{"formula": "AgVO3", "sg": "P21/m", "xc": "r2SCAN", "formation enthalpy [eV/atom]": -1.8}
{"formula": "orthorhombic Ni4Cu", "sg": "No. 71", "xc": "r2SCAN", "formation enthalpy [eV/atom]": 0.0}
{"formula": "orthorhombic Ba2Ag4Zn2SiGe", "sg": "No. 25", "case": "(1+1) SL", "xc": "PBEsol", "formation enthalpy [eV/atom]": -0.2}
{"formula": "monoclinic K(UO2)2(C2O4)2(OH)·2H2O", "sg": "No. 11", "xc": "r²SCAN+U", "formation enthalpy [eV/atom]": -1.9}
{"formula": "tetragonal Rb2CdTiO4", "sg": "No. 82", "xc": "PBEsol", "formation enthalpy [eV/atom]": -2.1}
{"formula": "tetragonal BeFe2Si", "sg": "No. 123", "xc": "HSE06", "remark": "doubtful: it relaxed to a cell whose proportions differ from the given one's by over 8%", "formation enthalpy [eV/atom]": 0.0}
{"formula": "rhombohedral PtNi2Si4", "sg": "No. 166", "xc": "HSE06", "formation enthalpy [eV/atom]": -0.5}
{"formula": "Hg2BeTe3", "sg": "Cc", "xc": "HSE06", "formation enthalpy [eV/atom]": -0.3}
{"formula": "tetragonal Ti2CuAl", "sg": "No. 123", "xc": "r2SCAN", "formation enthalpy [eV/atom]": -0.3}
{"formula": "monoclinic Gd5Ru2O12", "sg": "No. 12", "xc": "r2SCAN", "formation enthalpy [eV/atom]": -2.9}
{"formula": "Ni3Te2Se4", "sg": "C2/m", "xc": "r²SCAN+rVV10", "remark": "doubtful: it includes the strain energy of another functional's geometry", "formation enthalpy [eV/atom]": -0.3}
{"formula": "monoclinic ScMn2Si", "sg": "No. 5", "xc": "r2SCAN", "formation enthalpy [eV/atom]": -0.4}
{"formula": "Mo2P", "sg": "I4/mcm", "xc": "RPA@r²SCAN", "formation enthalpy [eV/atom]": -0.3}
{"formula": "B3 BeTe", "xc": "r2SCAN", "formation enthalpy [eV/atom]": -0.5}
{"formula": "SbAlPAs", "sg": "Cc", "xc": "LDA", "formation enthalpy [eV/atom]": -0.1}
{"formula": "orthorhombic La3YAl2", "sg": "No. 26", "xc": "r2SCAN", "formation enthalpy [eV/atom]": -0.3}
{"formula": "monoclinic SnSb4Te7", "sg": "No. 11", "lab value": "SnSb4Te7 (P-3m1): formation enthalpy -202.4 kJ/mol, or -0.1748 eV/atom (powder, 298 K, EMF of concentration cells)", "xc": "r²SCAN+rVV10", "formation enthalpy [eV/atom]": -0.1}
{"formula": "LiTlBi2O6", "sg": "R3", "xc": "r2SCAN", "formation enthalpy [eV/atom]": -1.1}
{"formula": "A15 Mo3Sn", "sg": "Pm-3n", "xc": "LDA", "formation enthalpy [eV/atom]": 0.0}
{"formula": "hexagonal Rb2ThAu6", "sg": "No. 189", "xc": "r²SCAN+rVV10", "formation enthalpy [eV/atom]": -0.1}
{"formula": "trigonal MgCd3Zn2S6", "sg": "No. 156", "xc": "PBEsol", "formation enthalpy [eV/atom]": -0.8}
{"formula": "monoclinic WMo2STe5", "sg": "No. 8", "xc": "r²SCAN+rVV10", "formation enthalpy [eV/atom]": -0.3}
{"formula": "tetragonal IrSn2", "sg": "No. 140", "xc": "PBEsol", "formation enthalpy [eV/atom]": -0.3}
{"formula": "cubic Sr2Ca6RhAg", "sg": "No. 225", "xc": "r2SCAN", "formation enthalpy [eV/atom]": -0.2}